Computed values

Measurements on GeRh (Pnma) find a Sommerfeld coefficient of 3.54 mJ/(mol K²) (below 6 K, from the heat capacity, on a polycrystal).
Task: estimate the PBEsol with the coupling to phonons result for orthorhombic GeRh.
Answer: Sommerfeld coefficient γ 3.84 mJ/(mol K²)